Computed values

## half-Heusler HfNiSn, +2.4% biaxial strain in the (001) plane
vdW-DF-cx results
calculated Eg (direct): 1.006 eV

## Na2InSn (P-3m1)
r²SCAN+rVV10 results
solar absorptivity of a planar surface: 49 %
quasi-static Q_LSPR (−ε1/ε2) at 633 nm: 0.00
reflectance at 633 nm: 50 %
visible light transmittance of a film 10 nm thick: 18 %
difference in %R between polarizations (λ = 633 nm): 17 points

## HgCd3S2Se2 (P3m1, #156), +3% biaxial strain in the (0001) plane
DFT (PBE) results
strain energy per atom: 12.59 meV/atom
direction-averaged in-plane stress σip (positive for tension): 2.344 GPa

## ZrSiO4 (I41/amd, #141)
DFT (PBEsol) results
calculated Eg (direct): 4.954 eV

## berlinite (AlPO4) (P3121)
DD-r²SCANH results
calculated electronic band gap: 10.55 eV
experiment: AlPO4 (phase not stated): optical gap 8.1 eV

## NaZnAs (P4/nmm, #129)
DFT (PBEsol) results
calculated Eg (direct): 0.420 eV

## CuAl2-type Ta2Ni
DFT (PBEsol) results
volume: 15.2 Å³ per atom
experiment: volume 15.69 Å³/atom (diffraction)

## Be2FeAlO4 (P-3m1, #164)
r²SCAN+U results
density: 4.04 g/cm³
energy above the lowest-energy combination of other phases: 113 meV/atom
DOS at the Fermi level: 0.03 per eV per atom

## ε-FeSi (P213, #198)
DFT (LDA) results
volume: 10.5 Å³ per atom

## CaSiO3 (Cmcm, #63)
hybrid DFT (HSE06) results
calculated smallest direct gap: 6.46 eV

## Sc2AlN3 (I4/mmm, #139)
DFT (PBEsol) results
bulk modulus: 218 GPa

## K2TlRhF6 (Pc, #7)
DFT (PBEsol) results
calculated electronic band gap: 2.00 eV

## orthorhombic perovskite BaZrS3
r²SCAN+rVV10 results
conduction-band density of states effective mass: 0.52 m₀
electron effective mass in the lightest direction: 0.26 m₀
effective electron mass mn* in the direction of largest mass: 0.58 m₀
CB to CB+1 separation ΔE at the CBM k-point: 0.07 eV
hole DOS mass: 3.36 m₀
hole effective mass in the lightest direction: 1.52 m₀

## CaCN2 (Pnnm, #58)
hybrid DFT (HSE06) results
calculated electronic band gap: 5.61 eV

## HfZrSnSe6 (P312, #149), nanosheet, 2 layers
PET-OMat-S+D3(BJ) (machine-learned potential) results
energy of cleavage: 0.41 J m-2

## Hf3SSe5 (Cm, #8), nanosheet, 1 layer
PBE+D3(BJ) results
energy of cleavage: 0.42 J m-2

## MgZnSe2 (R3m, #160)
DFT (LDA) results
E_f: -0.90 eV per atom

## Si2N2O (Cmc21), -3% biaxial strain in the (001) plane, other dimensions held
mBJ results
calculated electronic band gap: 7.18 eV

## Cs2InCl4 (Cmmm, #65)
r²SCAN+rVV10 results
density: 3.46 g/cm³
cohesive energy per atom: 3.27 eV per atom

## MoS2, doped with 10^19.42 cm⁻³ Ta, grown at 1100 °C with anion share 1
HSE06 defect energies with mass action results
common logarithm of the number of holes per cubic centimeter: 18.25
log₁₀ solid solubility (cm⁻³): 20.62
μ − μ_sat: -0.840 eV

## BaRu2O5F2 (C2)
DFT (r2SCAN) results
density: 5.56 g/cm³
energy above the lowest-energy combination of other phases: 87 meV/atom
cohesive energy per atom: 4.95 eV per atom

## HoHg (Pm-3m)
DFT (r2SCAN) results
volume: 24.8 Å³ per atom
experiment: volume 24.51 Å³/atom (diffraction)

## LiAs5O12 (P21/m, #11)
r²SCANh results
E_f: -1.33 eV per atom

## LuIr3B2 (P6/mmm, #191)
r²SCAN, for the best-conducting or the mean polarisation results
energy ħω_pl of the lowest plasma resonance (highest-conductivity or mean polarisation): 22.81 eV